Computed values

compound  symmetry  measured  theory  vibrational contribution to the entropy at 50 K [J/(mol K)]  vibrational contribution to the entropy at 100 K [J/(mol K)]  vibrational contribution to the entropy at 200 K [J/(mol K)]  vibrational contribution to the entropy at 298 K [J/(mol K)]  vibrational contribution to the entropy at 600 K [J/(mol K)]  vibrational contribution to the entropy at 1000 K [J/(mol K)]
WMoSe3S  P-6m2  -  r2SCAN+rVV10  12.6  46.2  114.0  165.0  264.0  339.0
alpha-stannous sulfide (SnS)  Pnma, #62  standard entropy = 77 J/(mol K) (298.15 K, evaluated compilation)  r2SCAN+rVV10  12.2  30.4  58.0  76.2  110.2  135.4
Ag2GeO3  Cmc21  -  r2SCAN  32.4  72.6  135.0  180.0  273.0  346.2
CaAsP  Pm, #6  -  r2SCAN  8.1  29.1  66.6  93.0  143.1  180.9
Cu2MnSnTe2Se2  C2, #5  -  r2SCAN+rVV10  54.4  133.6  249.6  324.8  460.8  562.4
ErAgTe2  P-421m  -  r2SCAN+rVV10  39.6  89.6  152.4  191.2  260.4  311.2
Ba2VSe4  P21/m, #11  -  r2SCAN+rVV10  54.6  130.9  232.4  297.5  416.5  504.7
Nb4SiTe4  Pbam, #55  -  r2SCAN+rVV10  34.2  104.4  219.6  299.7  450.0  562.5
LiGa(NH2)4  P21, #4  -  r2SCAN+rVV10  18  52  119  179  323  454
CaPtIrO6  P-31c, #163  -  r2SCAN  13.5  43.2  109.8  168.3  301.5  410.4
KAl2(PO4)2(OH)·4H2O  Pba2, #32  -  r2SCAN+rVV10  16  73  202  327  624  896
CaSc(BO3)2  R-3  -  r2SCAN  9  41  114  175  312  428
Ca2CoWO6  P21/c, #14  -  r2SCAN+U  10  46  128  199  351  473
SrInAlTe4  P4/nbm, #125  -  r2SCAN+rVV10  58.1  135.1  237.3  303.1  422.8  511.0
AgCuFe2O4  P-6m2, #187  -  r2SCAN+U  16.8  52.0  122.4  180.8  303.2  401.6
Sr3Al2Si2  Immm  -  r2SCAN  23.8  79.8  170.8  233.1  350.0  438.2
Ba2SrO3  Immm, #71  -  r2SCAN  22.8  69.6  147.0  200.4  301.2  376.8
ZnIn2Te2Se2  C2, #5  -  r2SCAN+rVV10  53.2  125.3  228.2  294.0  413.7  502.6
SrGaF5  C2/c, #15  -  r2SCAN  20.3  58.8  130.9  186.9  298.2  385.0
Sr4CaTe5  I4/mmm, #139  -  r2SCAN+rVV10  73  193  348  445  617  744
Co3Ni4  I4/mmm, #139  -  r2SCAN  7.0  44.1  127.4  188.3  304.5  392.7
MnAlSi  I4mm, #107  -  r2SCAN  0.9  7.5  31.5  53.7  100.5  137.4
rock-salt rubidium hydride (RbH)  -  -  r2SCAN+rVV10  14.4  29.4  48.2  62.2  92.0  116.2
PbFCl-type praseodymium oxide chloride (PrOCl)  P4/nmm, #129  -  r2SCAN  7.2  25.8  59.4  84.0  132.6  170.1